Calculated properties

compound, symmetry, case, experiment, functional, remark, result
CaMgPdGe2, "I-4m2, No. 119", -, -, r2SCAN, -, reflectance at 450 nm 43 %; reflectance at 550 nm 43 %; reflectance at 633 nm 42 %; reflectance at 650 nm 42 %
Cu2ZrAs2, "P-3m1, No. 164", -, -, HSE06, -, mean density of states in a window of roughly ±0.2 eV centred on EF 0.110 states/eV per atom
YPt4Ga6, "P-6m2, No. 187", -, -, r2SCAN, -, calculated band gap with SOC 0.00 eV
Rb3Rh2I9, "R-3c, No. 167", -, -, vdW-DF-cx, -, density 5.07 g cm⁻³; formation energy with respect to competing phases 34 meV atom⁻¹
YMgGa, "P-62m, No. 189", -, -, r2SCAN+SOC, "The undoped crystal's own electrons and holes change the coefficient by 10 μV/K or more up to 10²⁰ per cm³ at 300 K, up to 10²¹ at 600 K and up to 10²¹ at 900 K, and the second set's often at heavier doping and lower temperature too. Those values, of which some even have their sign reversed, hang on the overlap, and on giving electrons and holes the same relaxation time. r2SCAN can close a real gap. HSE06 gives these bands no gap", undoped thermopower at 300 K with ∇T along a 0 μV/K; undoped thermopower at 600 K with ∇T along a -17 μV/K; undoped thermopower at 900 K with ∇T along a -32 μV/K; undoped thermopower at 300 K with ∇T along c -26 μV/K; undoped thermopower at 600 K with ∇T along c -39 μV/K; undoped thermopower at 900 K with ∇T along c -28 μV/K
vanadium monoboride, "I4_1/amd, No. 141", -, -, r2SCAN, -, bare Drude plasma energy 3.87 eV; smallest eigenvalue of the unscreened plasma frequency tensor 3.81 eV; total solar absorptance of an opaque surface 43 %; visible light transmittance of a 10 nm film 20 %; energy width ΔE of the hyperbolic window 0.00 eV; average interband ε₂ between 800 and 2500 nm 40
LaNiRu, "Imma, No. 74", -, -, r2SCAN, -, "number of 4d electrons per ruthenium atom in filled states 7.3; ruthenium 4d band centre (filled states only, Fermi level at zero) -2.30 eV"
Ca2LaSi6, "P6/mmm, No. 191", -, -, r2SCAN, elastically unstable, density 3.42 g cm⁻³
Y4CuZn2Ga, "R-3m, No. 166", -, -, r2SCAN, -, ΔEf -0.41 eV per atom
Zr5Sn3, "P6_3/mcm, No. 193", "(10-11) surface, terminated by half a plane of Zr, with Sn beneath", -, r2SCAN, -, "shift of the outer Zr atoms toward the vacuum, relative to the slab midplane -0.68 angstrom"
skutterudite iridium triarsenide, -, "O replacing As, in the growth that favours it most", -, r2SCAN with HSE06 band edges, -, defect formation energy at the valence band maximum (q = +1) 2.86 eV; defect formation energy at the valence band maximum (q = 0) 2.40 eV; defect formation energy at the valence band maximum (q = -1) 2.41 eV; defect formation energy at the valence band maximum (q = -2) 3.30 eV; defect formation energy at the valence band maximum (q = -3) 4.38 eV
HfTi3C4, "Pm-3m, No. 221", -, -, r2SCAN, -, modulus of rigidity 190 GPa; Young's modulus E 456 GPa
SnGe6Pb, "R3m, No. 160", -, -, r2SCAN, -, mean density of states in a window of roughly ±0.2 eV centred on EF 0.176 states/eV per atom
Rb3Ag2HgF9, "P-3m1, No. 164", -, -, HSE06, -, calculated minimum direct band gap 0.34 eV
Sr2Mg2Bi3, "C2/m, No. 12", -, -, r2SCAN+rVV10 shifted to the HSE06 gap, -, static refractive index n(0) 3.49; high-frequency dielectric constant 12.2; real refractive index (589 nm) 3.83; optical birefringence (λ → ∞) 0.393; Δn at 589 nm 0.298; direct absorption edge (α = 1 μm⁻¹) 0.84 eV
LiSrPuCl6, P-31c, -, -, r2SCAN+rVV10 shifted to the HSE06 gap, -, static refractive index n(0) 1.67; high-frequency dielectric constant 2.77; real refractive index (589 nm) 1.68; optical birefringence (λ → ∞) 0.023; Δn at 589 nm 0.025; Abbe no. 54
PdRuO4, "Cmmm, No. 65", -, -, r2SCAN, -, σ_abs/V for a small spherical nanoparticle in water at λ = 400–700 nm 16 μm²/μm³; σ_abs/V for a small spherical nanoparticle in water at λ = 700–1350 nm 5.2 μm²/μm³
Pd2Ni, I4/mmm, "neutral Ni vacancy, 27-atom cell", -, r2SCAN, doubtful, net spin magnetic moment per cell 13.96 Bohr magnetons
NbTe2Cl2, "C2/m, No. 12", -, -, r2SCAN+D3(BJ), -, lowest zone-centre optic mode frequency (negative when imaginary) 62.10 cm-1
MnVO3, "P-1, No. 2", -, -, r2SCAN+U, -, elastic stiffness C45 1.1 GPa; elastic stiffness C46 7.2 GPa; elastic stiffness C56 9.5 GPa
"film of ZnTiO3(10-14) [R-3] on SrO(100) [Fm-3m], coincidence cell 2", -, -, -, r2SCAN+rVV10, -, separation work 0.786 J/m2; shortest interatomic distance across the interface 1.86 angstrom; dipole potential step across the interface 1.45 eV
Na2BSO4F3, P-1, -, -, r2SCAN, -, square root of the a-axis mean-square displacement of S at 298 K 0.101 angstrom; rms displacement of S along the b axis at 298 K 0.102 angstrom; r.m.s. amplitude of thermal vibration of S along the c-axis at T = 298 K 0.100 angstrom; square root of the a-axis mean-square displacement of O at 298 K 0.126 angstrom; rms displacement of O along the b axis at 298 K 0.132 angstrom; r.m.s. amplitude of thermal vibration of O along the c-axis at T = 298 K 0.127 angstrom
uranyl metaborate, "C2/c, No. 15", at 300 K, -, r2SCAN+rVV10, -, median vg of heat-carrying phonons along the κ_max direction 3.6 km s⁻¹
amorphous B69P23Sr8 oxide, -, -, -, r2SCAN with HSE06's shift, a learned potential made the glass, calculated Tauc gap energy ET 7.585 eV; optical constant n at 633 nm 1.529
P21/m ZrSe3(001) on Pm-3m SrTiO3(110), -, -, -, r2SCAN+rVV10 with HSE06 band edges, -, valence-band offset (ZrSe3 minus SrTiO3) 1.13 eV; conduction-band offset (ZrSe3 minus SrTiO3) -1.26 eV
stibnite antimony(III) sulfide, -, -, -, r2SCAN+SOC, -, undoped Seebeck coefficient at 900 K in the density-of-states scattering model -636 μV/K
6H-boron nitride, "P6_3mc, No. 186", -, "BN (hexagonal layered, P63/mmc): smallest direct gap = 6.36 eV (film, 300 K, photocurrent excitation spectroscopy)", HSE06, -, calculated minimum direct band gap 8.75 eV
Sr3Sc2(SeO3)6, "R-3c, No. 167", -, -, r2SCAN shifted to the HSE06 gap, -, static refractive index n(0) 1.80; high-frequency dielectric constant 3.22; real refractive index (589 nm) 1.82; optical birefringence (λ → ∞) 0.109; Δn at 589 nm 0.117; Abbe no. 39
USbS, "P4/nmm, No. 129", -, -, r2SCAN, -, ΔEf -1.31 eV per atom
HfTi5C3N3, "P4mm, No. 99", -, -, PBEsol, -, mean density of states in a window of roughly ±0.4 eV centred on EF 0.317 states/eV per atom; GH 198.2 GPa; isotropic Young's modulus in the Voigt–Reuss–Hill (VRH) scheme 479.4 GPa; elastic tensor component C11 522.2 GPa; elastic tensor component C12 165.3 GPa; elastic tensor component C13 128.2 GPa
HfZrOs2, "Fm-3m, No. 225", (111) surface, -, r2SCAN, -, γ_surf 3.00 J/m2
Ag2Au4Zn5, "P2/m, No. 10", -, -, r2SCAN, -, Ag-site Vzz -2.64 ×10²¹ V/m²